Simulation summary

Q: What does DFT-PBEsol give for rhombohedral cesium germanium triiodide (R3m)?
A: The atomic volume is 40.0 Å³/atom.
In the lab, it shows a volume of 42.79 Å³/atom (293 K, diffraction).

Task: estimate the DFT-r2SCAN result for Zr2VFe3 (P63/mmc) (remark: doubtful).
Answer: atomic volume 15.4 Å³/atom